First-principles data

## S3Sb2 (space group C2/m, #12), Mn_Sb defect, Wyckoff 4i, x = 0.25, y = 0, z = 0.68, growth conditions giving the defect its lowest formation energy
r2SCAN+rVV10 with HSE06 band edges results
charge-state -1 formation energy (EF at the VB maximum): 1.34 eV
charge-state -2 formation energy (EF at the VB maximum): 2.85 eV

## C8H10BrNO (space group P-1, #2)
r2SCAN+rVV10 results
energy above the hull (EAH): 156 meV/atom
E_coh: 4.71 eV atom⁻¹
mass density: 1.81 g/cm^3

## CaZr(SO4)3 (space group R3c)
r2SCAN meta-GGA results
volume: 16.2 Å³ per atom

## NbMoAg2Al4 (space group Pmm2), neutral Al vacancy (site 4 of 4), 32-atom cell, from the pure elements
HSE06 hybrid DFT results
remark: doubtful: it includes the strain energy of another functional's geometry
E_form: 3.03 eV

## Mg3V2O8 (space group Cmce)
HSE06 hybrid DFT results
theoretical band gap: 4.96 eV
experiment: optical gap 3.85 eV (fundamental absorption boundary, optical absorption)

## C20H20Cl4CuN14 (space group P-1, #2)
r2SCAN+rVV10 results
net magnetic moment μ: 0.02 μB/atom

## La5Se8Y3 (space group R-3m, #166)
r2SCAN+rVV10 results
formation energy per atom: -2.18 eV atom⁻¹

## C7H18Br2N4OPdS (space group P-1)
r2SCAN+rVV10 results
volume: 10.0 Å³ per atom

## Bi4In6PSb (space group P3m1, #156)
PET-MAD-S 1.6 (machine-learned potential) results
lowest zone-centre optic mode frequency (negative when imaginary): 19.32 cm^-1

## C4H5LiO6 (space group P21)
r2SCAN meta-GGA results
powder SHG coefficient: 0.32 pm/V
largest second-harmonic generation d coefficient for all-parallel polarisations: 0.57 pm/V
Miller's rule coefficient Δ: 0.130 pm/V

## cubic ZrO2 (space group Fm-3m), Zr 3d core level, reference: zirconium, in space group 194
r2SCAN meta-GGA results
core-level binding energy referenced to the VBM: 180.20 eV
XPS chemical shift: 1.40 eV
initial-state shift: -0.62 eV
final-state part of the XPS binding energy shift: 2.02 eV

## TiIrPtFe (space group Pmmm)
PET-OMat-S (machine-learned potential) results
formation energy per atom: -0.63 eV atom⁻¹

## BaYSe2H (space group P4/mmm), on the lattice of BaYSe2F
HSE06 hybrid DFT results
compression modulus: 46 GPa

## TlSnGaF6 (space group P3)
WC results
direction-averaged hole mass mh (harmonic mean): 2.931 m₀

## TeZn (space group P3m1, #156)
DFT (PBEsol) results
lowest zone-centre optic mode frequency (negative when imaginary): 20.48 cm^-1
direction-averaged lattice contribution to the thermal conductivity at 300 K: 15.89 W/m·K
lattice thermal conductivity perpendicular to the c axis at 300 K: 16.87 W/m·K
lattice thermal conductivity κL along c at 300 K: 13.93 W/m·K
orientation-averaged phonon thermal conductivity at 300 K for isotopically pure material: 16.50 W/m·K
experiment: TeZn (F-43m): thermal conductivity 18 W/(m K) (300 K), thermal conductivity 0.18 W/(cm K), or 18 W/(m K) (300 K, lattice part); TeZn (cubic, F-43m): thermal conductivity 0.18 W/(cm K) (300 K)

## AgGa2Sr5 (space group I4/mcm, #140)
r2SCAN meta-GGA results
formation energy per atom: -0.31 eV atom⁻¹